- Ga2AsBi in I-42d: PET-OMAD-S (machine-learned potential) V/N 26.8 A^3/atom
- PbGe2I6 in R-3m: r²SCAN+rVV10 V/N 37.6 A^3/atom
- CeCdPN in R-3m: DFT (r2SCAN) V/N 19.1 A^3/atom
- RbHS (rubidium hydrosulfide) in P2_1/m: PBEsol+D3 V/N 24.3 A^3/atom
- BaFe2TiO6 in R3m: r²SCAN+U V/N 12.3 A^3/atom
- Mn3Rh in I4/mmm: DFT (r2SCAN) V/N 14.1 A^3/atom
- HfFeIrSn in F-43m: DFT (r2SCAN) V/N 16.4 A^3/atom
- tetragonal triuranium silicide: vdW-DF-cx V/N 18.7 A^3/atom; vs measured: volume = 19.77 Å³/atom (diffraction)
- Sc6HfZr2 in Amm2: DFT (PBEsol) V/N 23.0 A^3/atom
- Zn2BiI in P4/mmm: WC V/N 24.6 A^3/atom
- Hg3PdGa2Al3 in P-62m: optB88-vdW V/N 20.3 A^3/atom
- SnSi3 in P-4m2: PET-OMAD-S (machine-learned potential) V/N 23.2 A^3/atom
- Cu2CdSiSe1.5S2.5 in Pmn2_1, disordered solid solution: DFT (r2SCAN) V/N 20.3 A^3/atom
- L12 Pt3Ag in Pm-3m: N12-SX V/N 15.6 A^3/atom; vs measured: volume = 14.83 Å³/atom (diffraction)
- Na3TeF in Pm-3m: DFT (r2SCAN) V/N 20.3 A^3/atom
- RbAmGeS4 in P2_1: r²SCAN+rVV10 V/N 26.6 A^3/atom
- AgZn8Ga2 in C2/m: DFT (r2SCAN) V/N 15.3 A^3/atom
- Zr3Ni4As4 in Pm: DFT (r2SCAN) V/N 16.1 A^3/atom
- MnPdSi in Pnma: DFT (r2SCAN) V/N 14.1 A^3/atom
- InAlBSb3 in P1, Cm site ordering, fraction of unlike pairs = 71%: DFT (PBEsol) V/N 26.5 A^3/atom
- BaLaFe4O7 in I-4: DFT (r2SCAN) V/N 14.4 A^3/atom
- YThGeAs in R3m: r²SCAN+rVV10 V/N 26.3 A^3/atom
- PdTe2 (palladium ditelluride) in Pa-3: SCAN V/N 23.8 A^3/atom; vs measured: PdTe2 (P-3m1): volume = 23.90 Å³/atom (113 K, diffraction)
- PdCuAu14 in P4/mmm: DFT (r2SCAN) V/N 17.0 A^3/atom
- CaIn2Sn in P4/mmm: DFT (r2SCAN) V/N 26.1 A^3/atom
- V5S8 (pentavanadium octasulfide) in P-1: DFT (r2SCAN) V/N 17.4 A^3/atom
- Li2InI3 in P-4m2, under 4 GPa: PBEsol+D3(BJ) V/N 27.4 A^3/atom
- Ti6SiN4 in P6_3/mmc: DFT (r2SCAN) V/N 11.3 A^3/atom
- CaLa2Co in R3m: DFT (r2SCAN) V/N 34.6 A^3/atom
- Fe4CoIr7 in Cmmm: DFT (PBEsol) (remark: not the ground state) V/N 12.7 A^3/atom
- La6BO6N3 in Cmcm: DFT (r2SCAN) V/N 15.7 A^3/atom; vs measured: volume = 15.84 Å³/atom (diffraction)
- CoPt2 in Immm: DFT (r2SCAN) V/N 14.1 A^3/atom